First-principles data

* Rh$_{2}$Si (Pnma, No. 62): r²SCAN heat capacity at constant volume (50 K) 14.4 J/(mol K), heat capacity at constant volume (100 K) 38.4 J/(mol K), heat capacity at constant volume (200 K) 60.6 J/(mol K), heat capacity at constant volume (298 K) 67.8 J/(mol K), heat capacity at constant volume (600 K) 72.9 J/(mol K), heat capacity at constant volume (1000 K) 74.1 J/(mol K)
* ScRuNOF$_{6}$ (Aea2, No. 41): r²SCAN+rVV10, harmonic, at constant volume harmonic vibrational heat capacity at 298 K calculated with r2SCAN 193 J/(mol K)
* AgCuAl6 (Fm-3m): r²SCAN wavenumber of the lowest-lying optical phonon at the Brillouin zone centre (negative if imaginary) 79.82 cm^-1, linear CTE α$_{avg}$ (300 K) 20.92 ×10⁻⁶ K⁻¹, macroscopic Grüneisen parameter at room temperature 2.522, C$_{p}$(300 K) 195.04 J/(mol K), S_298.15 258.48 J/(mol K)
* AuAlSe$_{2}$ (P2$_{1}$/m, No. 11): r²SCAN+rVV10 convex hull distance ΔE$_{hull}$ 90 meV per atom, energy of cohesion 3.80 eV per atom, density of states at the Fermi level 0.06 per eV per atom, unenhanced Sommerfeld coefficient γ 0.60 mJ/(mol K²), calculated density 6.16 g cm⁻³, formation energy per atom including spin-orbit coupling -0.554 eV per atom
* Rb$_{2}$NaGaF$_{6}$ (Fm$\bar{3}$m, No. 225): r²SCAN vib. entropy (50 K) 27 J/(mol K), vib. entropy (100 K) 91 J/(mol K), vib. entropy (200 K) 203 J/(mol K), vib. entropy (298 K) 286 J/(mol K), vib. entropy (600 K) 449 J/(mol K), vib. entropy (1000 K) 574 J/(mol K)
* SrMn3HfN5 (P4/nmm): PET-OMat, harmonic, on a structure that the potential relaxed and DFT didn't first phononic band gap edge ratio from a machine-learned interatomic potential (upper/lower, 1 when there is no gap) 1, E$_{ZP}$ (ML potential) 59.2 meV per atom, S$_{vib}$ (298 K, MLIP) 209 J/(mol K)
* Hf$_{2}$Zr$_{3}$MoN$_{6}$ (P$\bar{6}$2m, No. 189): PBEsol+DMFT coefficient of the T-linear term in the electronic heat capacity 12.73 mJ/(mol K²)
* AlCrO$_{4}$ (Cmmm, No. 65): r²SCAN+U convex hull distance ΔE$_{hull}$ 105 meV per atom, density of states at the Fermi level 0.19 per eV per atom, unenhanced Sommerfeld coefficient γ 2.64 mJ/(mol K²), calculated density 4.36 g cm⁻³
* SrCo$_{2}$Al$_{9}$ (P6/mmm, No. 191): PBEsol+DMFT coefficient of the T-linear term in the electronic heat capacity 4.28 mJ/(mol K²); vs lab value: Sommerfeld coefficient = 4.99 mJ/(mol K²) (at low temperatures, from the heat capacity, on single crystals)
* amorphous W70B30: r²SCAN (remark: a learned potential made the glass) vibrational entropy at room temperature 3.42 k_B per atom, ZPE 48.8 meV per atom
* Sm$_{3}$Ru$_{2}$Ge$_{2}$ (Pbcm, No. 57): r²SCAN density of states at the Fermi level 0.34 per eV per atom, unenhanced Sommerfeld coefficient γ 5.67 mJ/(mol K²), calculated density 8.82 g cm⁻³
* ordered BeSn$_{0.5}$Ge$_{0.5}$P$_{2}$ (I$\bar{4}$, No. 82): r²SCAN vib. entropy (50 K) 5.6 J/(mol K), vib. entropy (100 K) 20.8 J/(mol K), vib. entropy (200 K) 54.4 J/(mol K), vib. entropy (298 K) 83.6 J/(mol K), vib. entropy (600 K) 145.2 J/(mol K), vib. entropy (1000 K) 194.4 J/(mol K)
* cubic diamond (carbon) (C): r²SCAN linear CTE α$_{avg}$ (300 K) 1.035 ×10⁻⁶ K⁻¹, macroscopic Grüneisen parameter at room temperature 0.781, C$_{p}$(300 K) 6.110 J/(mol K), S_298.15 2.239 J/(mol K); vs lab value: linear thermal expansion coefficient = 1.05 10⁻⁶/K (diamond, 293 K, CVD diamond), Grüneisen parameter = 1.1 (diamond, 293 K, from expansion), heat capacity = 6.11 J/(mol K) (diamond, 298 K), standard entropy = 2.377 J/(mol K) (diamond, 298 K)
* HfCoRu$_{2}$C (P4/mmm, No. 123): r²SCAN convex hull distance ΔE$_{hull}$ 131 meV per atom, energy of cohesion 6.56 eV per atom, density of states at the Fermi level 0.26 per eV per atom, unenhanced Sommerfeld coefficient γ 3.05 mJ/(mol K²), calculated density 11.81 g cm⁻³, formation energy per atom including spin-orbit coupling -0.303 eV per atom
* BaCo2Ge2 (Fddd): r²SCAN convex hull distance ΔE$_{hull}$ 93 meV per atom, energy of cohesion 4.14 eV per atom, density of states at the Fermi level 0.47 per eV per atom, unenhanced Sommerfeld coefficient γ 5.50 mJ/(mol K²), calculated density 6.74 g cm⁻³
* Pd$_{3}$PtAu (P2$_{1}$/c, No. 14): r²SCAN convex hull distance ΔE$_{hull}$ 27 meV per atom, energy of cohesion 4.32 eV per atom, density of states at the Fermi level 1.15 per eV per atom, unenhanced Sommerfeld coefficient γ 13.60 mJ/(mol K²), calculated density 15.24 g cm⁻³, formation energy per atom including spin-orbit coupling -0.048 eV per atom
* Y$_{2}$MgRh$_{4}$Ga$_{3}$ (P$\bar{4}$m2, No. 115): r²SCAN convex hull distance ΔE$_{hull}$ 48 meV per atom, energy of cohesion 4.83 eV per atom, density of states at the Fermi level 0.45 per eV per atom, unenhanced Sommerfeld coefficient γ 10.5 mJ/(mol K²), calculated density 7.59 g cm⁻³
* PbCoRuO6 (P312): r²SCAN+U convex hull distance ΔE$_{hull}$ 32 meV per atom, density of states at the Fermi level 0.14 per eV per atom, unenhanced Sommerfeld coefficient γ 2.97 mJ/(mol K²), calculated density 7.66 g cm⁻³, formation energy per atom including spin-orbit coupling -1.091 eV per atom
* Ta5Mn3 (P4/mmm): PBEsol+DMFT at 600 K with a fixed double counting magnetic-ion contribution to the states at the poorer edge of the DMFT gap (0 if there is no gap or a wide band sets it) 0.00 %, electronic heat capacity coefficient by DMFT 7.76 mJ/(mol K²)
* cubic niobium-tin (Nb3Sn), -3% biaxial strain in the (110) plane, other dimensions held: PBEsol+DMFT coefficient of the T-linear term in the electronic heat capacity 14.932 mJ/(mol K²); vs lab value: unstrained Nb3Sn (Pm-3n): Sommerfeld coefficient = 54 mJ/(mol K²) (0 K, sintered powder, in 52 kG field)
* NiCu3 (C2/m): PBEsol+DMFT coefficient of the T-linear term in the electronic heat capacity 7.872 mJ/(mol K²)
* BaSrCuO$_{2}$Se (I4/mmm, No. 139), +0.5% biaxial strain in the (001) plane: PBEsol+DMFT coefficient of the T-linear term in the electronic heat capacity 5.010 mJ/(mol K²)
* Y$_{5}$Zn$_{2}$Sn (I4/mcm, No. 140): r²SCAN convex hull distance ΔE$_{hull}$ 4 meV per atom, energy of cohesion 3.84 eV per atom, density of states at the Fermi level 0.55 per eV per atom, unenhanced Sommerfeld coefficient γ 10.40 mJ/(mol K²), calculated density 5.45 g cm⁻³, formation energy per atom including spin-orbit coupling -0.486 eV per atom
* Zr$_{5}$Fe$_{4}$Ir (P4/mmm, No. 123): r²SCAN convex hull distance ΔE$_{hull}$ 127 meV per atom, energy of cohesion 5.65 eV per atom, density of states at the Fermi level 0.73 per eV per atom, unenhanced Sommerfeld coefficient γ 17.3 mJ/(mol K²), calculated density 8.57 g cm⁻³, formation energy per atom including spin-orbit coupling -0.222 eV per atom